orthorhombic SrGaO(BO3) (space group Ccc2, orthorhombic) was studied in HSE, where its theoretical min. direct gap equals 5.64 eV and its theoretical band gap in the presence of spin-orbit coupling equals 5.64 eV.
Within r²SCAN, Cs2Ce(PO4)2 (space group P-3m1) is found to have a theoretical min. direct gap of 1.74 eV.
Within r²SCAN, orthorhombic Ca3GaP3 (space group Cmce, orthorhombic) is found to have a theoretical min. direct gap of 0.94 eV.
orthorhombic germanium(II) sulfide (space group Pnma, orthorhombic) was studied in B3LYP, where its theoretical min. direct gap equals 2.60 eV. Measurements on it find a smallest direct gap of 1.59 eV (single crystal, 295 K, photoreflectance).